First-principles data

At the r2SCAN+U level, Ni₂Mo₃O₈ (P6₃mc, hexagonal) shows an averaged Ni self-IFC of 187 N/m, an averaged Mo self-IFC of 589 N/m and an averaged O self-IFC of 247 N/m. At the HSE06+BSE level, anatase titanium dioxide (+1% uniaxial strain parallel to [110]) shows a lowest direct exciton binding energy of 0.360 eV, a spectral position of the lowest-energy bright exciton of 3.575 eV and a refractive index at 589 nm including excitonic effects of 2.582. In experiments on TiO2 (I41/amd), the exciton binding is 0.18 eV (for the direct exciton, relative to the direct gap, at 20 K, by photoemission and ellipsometry, on an n-doped single crystal). In experiments on unstrained TiO2 (anatase, I41/amd), the refractive index is 2.55 (in air). According to HSE06+SOC, holes in Zn₄O₃S (I4̄2m, tetragonal) has a peak τ-scaled power factor σS²/τ at 300 K of 23 ×10¹⁰ W/(m K² s), a peak τ-scaled power factor σS²/τ at 600 K of 60 ×10¹⁰ W/(m K² s) and a peak τ-scaled power factor σS²/τ at 900 K of 84 ×10¹⁰ W/(m K² s). According to DFT-r2SCAN, Cu2ZnO4 (I41/amd) has an atomic volume of 10.9 Å^3/atom.